Calculated properties

Q: What does BEEF-vdW give for SbRh3 (Pm-3m, No. 221)?
A: The E_f is -0.27 eV/atom.

Q: What does PBEsol+D3(BJ) give for KMg2Cd2As3 (R-3m)?
A: The E_f is -0.42 eV/atom.

Task: estimate the DFT-PBEsol result for LuScNAs (P21/m, No. 11) (2/2 superlattice).
Answer: E_f -1.51 eV/atom

Q: What does hybrid DFT (HSE06) give for rutile germanium oxide (P42/mnm, No. 136)?
A: The E_f is -1.70 eV/atom.
In the lab, GeO2 (P42/mnm) shows a formation enthalpy of -2.004 eV/atom (298.15 K).

Task: estimate the vdW-DF2 result for LuCuOTe (P4/nmm, No. 129).
Answer: E_f -1.86 eV/atom

Task: estimate the DFT (r2SCAN) result for Ti4PtC2 (Cmcm, No. 63).
Answer: E_f -0.91 eV/atom

Q: What does r²SCAN+rVV10 give for Ba3Sr3Sb2P4 (P-62m)?
A: The E_f is -1.22 eV/atom.

Task: estimate the DFT (r2SCAN) result for Sm2MgCu2 (P4/mbm, No. 127).
Answer: E_f -0.22 eV/atom

Q: What does r²SCAN+rVV10 give for RbZnInAs2 (C2/m, No. 12)?
A: The E_f is -0.46 eV/atom.

Q: What does DFT-PBEsol give for HfTi3WC5 (R3m, No. 160)?
A: The E_f is -0.76 eV/atom.

Q: What does SevenNet-0 (machine-learned potential) give for Sr2LaTaO6 (C2/m, No. 12)?
A: The E_f is -3.14 eV/atom.

Q: What does DFT (LDA) give for Sn2BiNbO6 (R3, No. 146) (remark: doubtful: it includes the strain energy of another functional's geometry)?
A: The E_f is -1.94 eV/atom.

Task: estimate the RPA@r²SCAN result for LaTaN2O (Fmmm) (started as C2/m).
Answer: E_f -2.06 eV/atom

Q: What does DFT (r2SCAN) give for Sm2Ru3Sn5 (I-43m, No. 217)?
A: The E_f is -0.49 eV/atom.

Q: What does r²SCAN+rVV10 give for Ba4AlGa3O10 (Fmm2, No. 42)?
A: The E_f is -2.63 eV/atom.

Q: What does DFT (r2SCAN) give for LaIr2Al2 (I4/mmm)?
A: The E_f is -0.91 eV/atom.

Q: What does SevenNet-0 (machine-learned potential) give for HfV3Co4Si4 (Pm)?
A: The E_f is -0.68 eV/atom.

Task: estimate the DFT (LDA) result for MgCaAuAg (F-43m, No. 216).
Answer: E_f -0.50 eV/atom

Q: What does DFT (LDA) give for LaCu2AsP (I4mm)?
A: The E_f is -0.75 eV/atom.

Q: What does DFT (r2SCAN) give for CrV3Se6 (R3, No. 146)?
A: The E_f is -0.91 eV/atom.

Task: estimate the r²SCAN+rVV10 result for a random solid solution of Mo0.95Ru0.05S2 (R3m, No. 160).
Answer: E_f -0.94 eV/atom

Q: What does r²SCAN+U give for Rb2PuI4Cl2 (C2/m)?
A: The E_f is -1.67 eV/atom.

Q: What does DFT-PBEsol give for MnCoPd2Cu8 (I4mm, No. 107)?
A: The E_f is 0.02 eV/atom.

Q: What does DFT (r2SCAN) give for Nb4SnC2Te (P-6m2, No. 187)?
A: The E_f is -0.46 eV/atom.

Q: What does r²SCAN+rVV10 give for KTl2YBr6 (R3, No. 146)?
A: The E_f is -1.62 eV/atom.

Q: What does DFT (r2SCAN) give for MnZr4Se8 (C2/m, No. 12)?
A: The E_f is -1.49 eV/atom.

Q: What does PET-OMat-S (machine-learned potential) give for Hf2Cu6C (Fm-3m, No. 225)?
A: The E_f is 0.29 eV/atom.

Task: estimate the DFT (r2SCAN) result for K3ScMo3O12 (Pca21, No. 29).
Answer: E_f -2.47 eV/atom

Task: estimate the DFT (r2SCAN) result for beta-tantalum metal (P42/mnm, No. 136).
Answer: E_f -0.01 eV/atom

Task: estimate the DFT (r2SCAN) result for Co2GaAl (P4/mmm, No. 123).
Answer: E_f -0.36 eV/atom

Task: estimate the DFT (r2SCAN) result for SrCaRh2Si2 (P4mm, No. 99).
Answer: E_f -0.86 eV/atom

Q: What does AM05 give for InAl3As2P2 (P3m1, No. 156)?
A: The E_f is -0.37 eV/atom.